Simulation summary

| Compound | Space group | Case | Functional | Remark | Result | experiment |
|---|---|---|---|---|---|---|
| LaPd4Ga2Al | R-3m | - | r2SCAN | - | electrons per atom (filled shells, La 5d) 2.0; band centre from the Fermi level (filled shells, La 5d) -2.10 eV; electrons per atom (filled shells, La 4f) 0.2; band centre from the Fermi level (filled shells, La 4f) -1.93 eV; electrons per atom (filled shells, Pd 4d) 9.3; band centre from the Fermi level (filled shells, Pd 4d) -3.67 eV | - |
| tetragonal ZnMnBaP | No. 129 | - | r2SCAN+rVV10 | - | permittivity at 633 nm (ε1) 0.49; permittivity at 633 nm (ε2) 8.3 | - |
| Ho3Ag3Ga8 | Immm | - | r2SCAN | - | elastic constant (C11) 149 GPa; elastic constant (C12) 76.6 GPa; elastic constant (C13) 61.4 GPa; elastic constant (C22) 145 GPa; elastic constant (C23) 54.9 GPa; elastic constant (C33) 143 GPa | - |
| monoclinic NaNS2O4F2 | No. 14 | - | r2SCAN | - | elastic constant (C46) -0.5 GPa | - |
| monoclinic SrGa2O4 (strontium gallate) | No. 4 | N_{O}, at (0.43, 0.17, 0.26) on Wyckoff site 2a, growth optimized to form this defect | r2SCAN with HSE06 band edges | - | formation energy with Fermi level at valence band top (charge +1) 1.41 eV; formation energy with Fermi level at valence band top (charge 0) 2.47 eV; formation energy with Fermi level at valence band top (charge -1) 5.17 eV | - |
| Cu2Mg3(AsO4)3 | C2/c | - | r2SCAN+U | - | energy above hull 0.0 meV/atom; density 4.32 g/cm³ | - |
| monoclinic Rb2GeOSe2 | No. 12 | - | r2SCAN+rVV10 | - | formation energy -1.34 eV per atom | - |
| orthorhombic AlHf3C | No. 63 | - | r2SCAN | - | volume 17.3 Å³ per atom | - |
| rhombohedral Ti2MnZnO6 | No. 146 | T/K = 600 | r2SCAN+U | - | cubic forces at classical thermal displacements percent of harmonic 21; four phonon percent of heat carrying phonons scattering 17; tunnelling percent of conductivity 27 | - |
| cubic Al3MgPd4 | No. 229 | - | PET-OMAD-S (machine-learned potential) | - | volume 14.3 Å³ per atom | - |
| α-zinc diphosphide | No. 96 | O_{P}, on the 8b lattice site at 0.01, 0.02, 0.37 | DD-RSH-CAM | - | transition level above valence band (+1/0) 1.25 eV; transition level below conduction band (+1/0) 0.91 eV; transition level above valence band (0/-1) 1.29 eV; transition level below conduction band (0/-1) 0.86 eV | - |
| Y4RuPt | C2/c | - | r2SCAN | - | mean Bader basin volume (Y) 20.2 Å³; mean Bader basin volume (Ru) 32.1 Å³; mean Bader basin volume (Pt) 40.5 Å³ | - |
| glassy Ge0.3Te0.27S0.22As0.21 | - | - | r2SCAN+rVV10 | a learned potential made the glass | density 4.544 g/cm³; Young's modulus 23.180 GPa; mean coordination 2.813; mean bond length 2.480 Å; formation energy -0.032 eV/atom | - |
| amorphous Hf61Nb39 oxide | - | - | r2SCAN+rVV10 | a learned potential made the glass | harmonic heat capacity (100 K) 0.137 J/(g K); harmonic heat capacity (150 K) 0.206 J/(g K); harmonic heat capacity (200 K) 0.259 J/(g K); harmonic heat capacity (250 K) 0.300 J/(g K); harmonic heat capacity (300 K) 0.330 J/(g K); harmonic heat capacity (400 K) 0.369 J/(g K) | - |
| orthorhombic ytterbium orthoaluminate | - | T/K = 300 | r2SCAN | - | lattice thermal conductivity (a) 9.4 W/(m K); lattice thermal conductivity (b) 11 W/(m K); lattice thermal conductivity (c) 10 W/(m K) | - |
| tetragonal MnAg2F6 | No. 136 | - | HSE06 | - | theoretical least direct gap 2.55 eV | - |
| monoclinic IrSbXeF12 | No. 9 | - | r2SCAN+rVV10 shifted to the HSE06 gap | - | theoretical onset above band gap 0.87 eV; onset of direct absorption at 10 per μm 3.85 eV; direct absorption at 589 nm 0.00 per μm; efficiency of an ideal solar cell 0.5 μm thick by direct absorption 2.0 % | - |
| monoclinic Pd7Ca3Ge4 | No. 12 | - | r2SCAN | - | reflectance (450 nm) 50 %; reflectance (550 nm) 54 %; reflectance (633 nm) 57 %; reflectance (650 nm) 58 % | - |
| rhombohedral CdMg3Sr2 | No. 166 | - | r2SCAN | - | absorption of a small sphere in water (400 to 700 nm) 39 μm²/μm³; absorption of a small sphere in water (700 to 1350 nm) 3.5 μm²/μm³ | - |
| quaternary Heusler AlCoFeCr | - | - | r2SCAN | - | magnetic moment 0.50 μB per atom | AlCoFeCr (alloy, Pm-3m): saturation moment per atom 0.5 μB (SQUID magnetometry at 8 K) |
| monoclinic Sr2Se3 | No. 15 | - | r2SCAN+rVV10 | - | bulk over shear modulus 2.02; longitudinal sound speed 3.80 km/s; transverse sound speed 2.07 km/s; mean sound speed 2.31 km/s; Debye temperature 226 K; minimum lattice thermal conductivity 0.48 W/(m K) | - |
| EuLuPd2 | P4/mmm | - | r2SCAN | - | volume 21.7 Å³ per atom | - |
| tetragonal CuScY2 | No. 99 | - | r2SCAN+SOC | - | density of states within about 0.2 eV of the Fermi level 1.336 states/eV per atom; mean Fermi velocity 2.353 10⁵ m/s | - |
| orthorhombic Ga2ZnLu9 | No. 65 | - | HSE06 | - | formation energy -0.27 eV per atom | - |